Simulation summary

PbHg₂F₆ in P-3m1, #164 was studied in r²SCAN, where its formation energy equals -1.93 eV per atom.
Experiment gives Li2S (Fm-3m) at ambient pressure a highest zone-centre phonon of 373 cm⁻¹ (powder, Raman spectroscopy). cubic dilithium sulfide (pressurized to 15 GPa) was studied in GGA-PBE (remark: without LO-TO splitting), where its highest-frequency Γ mode without LO–TO splitting equals 497 cm-1.
In experiments on As2O3 (cubic, Fd-3m), the density is 3.865 g/cm³. Within r2SCAN+D4, arsenious oxide in P-1, #2 is found to have a theoretical density of 3.81 g/cm^3.
Within GGA-PBE, NaSrBi in F-43m is found to have a theoretical density of 4.47 g/cm^3 and a cohesion energy of 2.43 eV per atom.
KAsF6 in R-3m was studied in GGA-PBEsol, where its c33 equals 37.63 GPa, its c44 equals 6.99 GPa, its νH equals 0.313, its polycrystalline longitudinal elastic wave velocity vl equals 2.970 km s⁻¹, its isotropic aggregate VS equals 1.548 km s⁻¹ and its θD from the mean sound velocity equals 211.8 K.
half-Heusler titanium cobalt antimonide (under biaxial strain of +2.4% in the (001) plane, other dimensions fixed) was studied in GGA-PBEsol, where its min. optical phonon freq. at Γ (imag. as negative) equals 212.4 cm-1, its mean clamped-ion dielectric constant equals 20.61 and its long-wavelength index of refraction (isotropic average) equals 4.540.
A neutral Si-site vacancy (V_Si) in fluorite-type cobalt disilicide (24-atom host supercell) was studied in GGA-PBE, where its average outward displacement of the defect's nearest neighbors equals -0.014 angstrom and its greatest distance moved by any host atom equals 0.015 angstrom.
AlBN₂ in P3m1, #156 (biaxially strained by -1.2% in the (10-10) plane) was studied in GGA-PBEsol, where its calculated minimum direct band gap equals 5.094 eV.
Within HSE, lanthanum pyrosilicate in C2/m, #12 is found to have a calculated minimum direct band gap of 6.31 eV.
Within r²SCAN, Tl₂Sn in I4/mmm, #139 is found to have a theoretical density of 9.85 g/cm^3, a cohesion energy of 2.40 eV per atom and a total DOS at the Fermi energy of 0.486 per eV per atom.
Within r²SCAN, UGaAl in P6/mmm, #191 is found to have a largest local moment of 2.53 μB, a net magnetization of 0.00 T, a magnitude of the spin polarization at the Fermi level of 0.0 % and an energy gain of the FM state over the most stable alternative spin configuration of -73 meV per magnetic atom.
wurtzite boron nitride (biaxially strained by -1% in the (10-10) plane) was studied in non-SCC DFTB (tight binding), where its min. optical phonon freq. at Γ (imag. as negative) equals 468.2 cm-1.
In the lab, LiI (Fm-3m) shows a volume of 27.00 Å³/atom (diffraction). lithium iodide in P6₃mc, #186 was studied in PET-OMAD-S (machine-learned potential), where its volume equals 31.8 A^3/atom.
Within GGA-PBE, IrSn4 in P3121 is found to have a theoretical density of 9.25 g/cm^3, an E_hull (compound itself excluded from the hull) of -25 meV/atom, a cohesion energy of 4.19 eV per atom and a total DOS at the Fermi energy of 0.33 per eV per atom.
ordered Ga₀.₅In₀.₅P in P3m1, #156 was studied in GGA-PBEsol, where its harmonic mean of the directional hole effective masses equals 0.190 m₀, its G_VRH equals 39.28 GPa, its Young's modulus (Voigt–Reuss–Hill average) equals 100.0 GPa, its c11 equals 127.3 GPa and its c12 equals 48.95 GPa.
Within r²SCAN, Sr₃RhSi in P4/nmm, #129 is found to have a volume of 36.6 A^3/atom.
Within HSE, vanadous chloride in C2/m, #12 (+4.5% [010]/[001] shear strain) is found to have a max. atomic spin moment ms of 2.619 μB.
Within GGA-PBEsol, Th2As3S in P4mm is found to have an electrical resistivity of a square nanowire 8 nm wide at 300 K of 43.1 μΩ-cm.
CaSSe₄ in Cmcm, #63 was studied in MACE-MPA-0 (machine-learned potential), where its min. optical phonon freq. at Γ (imag. as negative) equals -45.55 cm-1.
In experiments on La2O3 (P-3m1), the density is 6500 kg/m³ and the cohesive energy is 7.052 eV per atom (heats of formation). Within r2SCAN+rVV10, hexagonal lanthanum sesquioxide is found to have a theoretical density of 6.66 g/cm^3, an E_hull (compound itself excluded from the hull) of -453 meV/atom and a cohesion energy of 7.14 eV per atom.
Within WC, NbNi₄Sn in F-43m, #216 is found to have a calculated energy band gap of 0.00 eV.
SrLa₂ON₂ in P3m1, #156 was studied in r2SCAN+rVV10, where its theoretical density equals 6.23 g/cm^3, its E_hull (compound itself excluded from the hull) equals 24 meV/atom and its cohesion energy equals 5.86 eV per atom.
Within GGA-PBE, LiMn(TeO3)2 in P21/c is found to have a formation energy of -1.31 eV per atom.
LiMnAuAl in F-43m, #216 (transition: Curie) was studied in r2SCAN linear response, mean field, where its Curie temperature TC in the mean-field approximation (linear-response method) equals 1357 K.